First-principles data

According to r²SCAN, rhombohedral BaGdO3 in No. 167 has an E_hull of 122 meV atom⁻¹, a cohesive energy of 5.86 eV/atom, an electronic density of states at the Fermi level N(E_F) of 0.28 per eV per atom, a γ_bare of 3.25 mJ/(mol K²) and a density ρ of 6.80 g/cm^3.
According to r²SCAN, tetragonal Ca2PtZn7 in No. 115 has an E_hull of 63 meV atom⁻¹, a cohesive energy of 2.38 eV/atom, an electronic density of states at the Fermi level N(E_F) of 0.42 per eV per atom, a γ_bare of 9.9 mJ/(mol K²), a density ρ of 6.65 g/cm^3 and an E_form (SOC) of -0.361 eV/atom.
According to r²SCAN, rhombohedral AcThPt2 in No. 166 has an E_hull of 0.0 meV atom⁻¹, a cohesive energy of 6.50 eV/atom, an electronic density of states at the Fermi level N(E_F) of 0.37 per eV per atom, a γ_bare of 3.48 mJ/(mol K²), a density ρ of 12.65 g/cm^3 and an E_form (SOC) of -1.261 eV/atom.
According to r²SCAN, orthorhombic NiIrSn2 in No. 58 has an E_hull of 0.0 meV atom⁻¹, a cohesive energy of 4.84 eV/atom, an electronic density of states at the Fermi level N(E_F) of 0.42 per eV per atom, a γ_bare of 4.00 mJ/(mol K²), a density ρ of 11.01 g/cm^3 and an E_form (SOC) of -0.253 eV/atom.
At the r²SCAN level, LaYNiPd in Amm2 shows an E_hull of 41 meV atom⁻¹, a cohesive energy of 4.77 eV/atom, an electronic density of states at the Fermi level N(E_F) of 0.66 per eV per atom, a γ_bare of 6.20 mJ/(mol K²) and a density ρ of 7.19 g/cm^3.
At the r²SCAN level, tetragonal AgAuIn in No. 107 shows an E_hull of 63 meV atom⁻¹, a cohesive energy of 3.03 eV/atom, an electronic density of states at the Fermi level N(E_F) of 0.28 per eV per atom, a γ_bare of 2.01 mJ/(mol K²), a density ρ of 12.06 g/cm^3 and an E_form (SOC) of -0.129 eV/atom.
At the r²SCAN level, monoclinic ScAu3Al in No. 12 shows an E_hull of 33 meV atom⁻¹, a cohesive energy of 4.23 eV/atom, an electronic density of states at the Fermi level N(E_F) of 0.23 per eV per atom, a γ_bare of 2.70 mJ/(mol K²), a density ρ of 12.61 g/cm^3 and an E_form (SOC) of -0.677 eV/atom.
At the r²SCAN level, monoclinic Ta2Nb4In3C3 in No. 15 shows an E_hull of 15 meV atom⁻¹, a cohesive energy of 6.48 eV/atom, an electronic density of states at the Fermi level N(E_F) of 0.42 per eV per atom, a γ_bare of 11.8 mJ/(mol K²), a density ρ of 9.81 g/cm^3 and an E_form (SOC) of -0.511 eV/atom.
According to PBEsol+DMFT, trigonal NbTiCo10 in No. 149 (at 1.5 GPa) has an electronic heat capacity coefficient of 94.93 mJ/(mol K²).
According to r²SCAN, orthorhombic Ca3Au6Zn5 in No. 59 has an E_hull of 18 meV atom⁻¹, a cohesive energy of 2.99 eV/atom, an electronic density of states at the Fermi level N(E_F) of 0.38 per eV per atom, a γ_bare of 12.6 mJ/(mol K²), a density ρ of 9.99 g/cm^3 and an E_form (SOC) of -0.567 eV/atom.
According to PBEsol+DMFT, tetragonal CoPd4Sn5 in No. 123 has an electronic heat capacity coefficient of 12.72 mJ/(mol K²).
According to r²SCAN, NbNi3 in Pmmn has an E_hull of 0.0 meV atom⁻¹, a cohesive energy of 5.38 eV/atom, an electronic density of states at the Fermi level N(E_F) of 0.63 per eV per atom, a γ_bare of 5.96 mJ/(mol K²) and a density ρ of 9.28 g/cm^3.
According to r2SCAN+rVV10, monoclinic MgHg2Te3 in No. 9 has a S_vib at 50 K of 78.0 J/(mol K), a S_vib at 100 K of 147.0 J/(mol K), a S_vib at 200 K of 237.0 J/(mol K), a S_vib at 298 K of 294.0 J/(mol K), a S_vib at 600 K of 397.2 J/(mol K) and a S_vib at 1000 K of 472.8 J/(mol K).
According to r²SCAN, orthorhombic AuZn6Ga2 in No. 71 has an E_hull of 56 meV atom⁻¹, a cohesive energy of 2.02 eV/atom, an electronic density of states at the Fermi level N(E_F) of 0.29 per eV per atom, a γ_bare of 6.21 mJ/(mol K²), a density ρ of 7.68 g/cm^3 and an E_form (SOC) of -0.030 eV/atom.
At the r²SCAN level, tetragonal Ni5Pd4 in No. 139 shows an E_hull of 31 meV atom⁻¹, a cohesive energy of 4.39 eV/atom, an electronic density of states at the Fermi level N(E_F) of 1.12 per eV per atom, a γ_bare of 23.85 mJ/(mol K²) and a density ρ of 10.49 g/cm^3.
At the r²SCAN level, orthorhombic Sc8MnGa2 in No. 71 shows an E_hull of 62 meV atom⁻¹, a cohesive energy of 3.99 eV/atom, an electronic density of states at the Fermi level N(E_F) of 0.56 per eV per atom, a γ_bare of 14.5 mJ/(mol K²) and a density ρ of 3.87 g/cm^3.
According to r²SCAN, monoclinic AgGaSeS in No. 9 has a S_vib at 50 K of 27.6 J/(mol K), a S_vib at 100 K of 62.0 J/(mol K), a S_vib at 200 K of 114.8 J/(mol K), a S_vib at 298 K of 150.8 J/(mol K), a S_vib at 600 K of 218.0 J/(mol K) and a S_vib at 1000 K of 268.4 J/(mol K).
According to PBEsol+DMFT, Cu3Au-type Ni3Sn has an electronic heat capacity coefficient of 9.168 mJ/(mol K²). When Ni3Sn (P63/mmc) is measured, the Sommerfeld coefficient is 9 mJ/(mol K²) (from the heat capacity, on a polycrystal).
According to r²SCAN, HfZr3O in Pm-3m has a lowest optical-branch frequency at the BZ center (negative for an imaginary mode) of 136.2 1/cm, a mean linear thermal expansivity at 300 K of 6.718 ppm/°C, an average Grüneisen parameter at 300 K of 1.344, a C_p at 300 K of 116.15 J/(mol K) and an entropy (298.15 K) of 159.40 J/(mol K).
At the r²SCAN level, monoclinic CuAu3Zn in No. 15 shows an E_hull of 3 meV atom⁻¹, a cohesive energy of 3.26 eV/atom, an electronic density of states at the Fermi level N(E_F) of 0.26 per eV per atom, a γ_bare of 3.00 mJ/(mol K²), a density ρ of 15.36 g/cm^3 and an E_form (SOC) of -0.137 eV/atom.
According to r2SCAN+rVV10, amorphous Si0.62Al0.38O0.724N0.724 (remark: a learned potential made the glass) has a phonon entropy at 300 K of 1.42 k_B per atom and a zero-point vibrational energy (ZPVE) of 103 meV atom⁻¹.
At the a learned potential, harmonic, at constant volume, without any electrons' part, on a structure that the potential relaxed and DFT didn't level, monoclinic Y11Ga20CrO48 in No. 5 shows a harmonic heat capacity at 298 K by a learned potential of 1488 J/(mol K).
At the r²SCAN level, Ta6Co16Si7 in Fm-3m shows a S_vib at 50 K of 38 J/(mol K), a S_vib at 100 K of 180 J/(mol K), a S_vib at 200 K of 487 J/(mol K), a S_vib at 298 K of 725 J/(mol K), a S_vib at 600 K of 1195 J/(mol K) and a S_vib at 1000 K of 1557 J/(mol K).
According to r2SCAN+rVV10, monoclinic Ba3Cd2As4 in No. 12 has an E_hull of 0.0 meV atom⁻¹, a cohesive energy of 3.46 eV/atom, an electronic density of states at the Fermi level N(E_F) of 0.08 per eV per atom, a γ_bare of 1.80 mJ/(mol K²) and a density ρ of 5.87 g/cm^3.
According to PBEsol+DMFT, tetragonal NbAs in No. 109 has an electronic heat capacity coefficient of 0.296 mJ/(mol K²). When it is measured, the Sommerfeld coefficient is 0.09 mJ/(mol K²) (below 7 K, by thermal relaxation calorimetry, on three single crystals together).
According to r²SCAN, orthorhombic ScRhIrZn in No. 47 has an E_hull of 31 meV atom⁻¹, a cohesive energy of 5.28 eV/atom, an electronic density of states at the Fermi level N(E_F) of 0.36 per eV per atom, a γ_bare of 3.40 mJ/(mol K²), a density ρ of 11.37 g/cm^3 and an E_form (SOC) of -0.745 eV/atom.
At the r2SCAN, harmonic, at constant volume level, orthorhombic ZrSnO4 in No. 65 shows a harmonic heat capacity C_V at 298 K (r2SCAN) of 113.4 J/(mol K).
At the r²SCAN level, Ba2CaPt2 in P4/mbm shows an E_hull of 81 meV atom⁻¹, a cohesive energy of 4.26 eV/atom, an electronic density of states at the Fermi level N(E_F) of 0.23 per eV per atom, a γ_bare of 2.65 mJ/(mol K²), a density ρ of 7.66 g/cm^3 and an E_form (SOC) of -0.693 eV/atom.
At the r²SCAN level, monoclinic Sr3Ag4Si2 in No. 12 shows an E_hull of 70 meV atom⁻¹, a cohesive energy of 3.24 eV/atom, an electronic density of states at the Fermi level N(E_F) of 0.42 per eV per atom, a γ_bare of 8.91 mJ/(mol K²) and a density ρ of 5.37 g/cm^3.
According to r²SCAN, Y12Cu6Sn in Im-3 has an E_hull of 13 meV atom⁻¹, a cohesive energy of 4.27 eV/atom, an electronic density of states at the Fermi level N(E_F) of 0.75 per eV per atom, a γ_bare of 33.4 mJ/(mol K²), a density ρ of 5.38 g/cm^3 and an E_form (SOC) of -0.262 eV/atom.
According to r²SCAN, Bi-doped CuGa2 (Bi on 3/14 Ga sites) (remark: it fails the test of stability) has a (V_compound − V_elements)/V_elements of -6.50 %, a ΔH_f of 0.0358 eV/atom and a ΔE vs. competing phases of 0.10 eV/atom.
At the r²SCAN level, V3Rh in Cmcm shows an E_hull of 66 meV atom⁻¹, a cohesive energy of 5.16 eV/atom, an electronic density of states at the Fermi level N(E_F) of 0.61 per eV per atom, a γ_bare of 5.72 mJ/(mol K²) and a density ρ of 8.04 g/cm^3. In experiments on V3Rh (Pm-3n), the Sommerfeld coefficient is 10.04 mJ/(mol K²).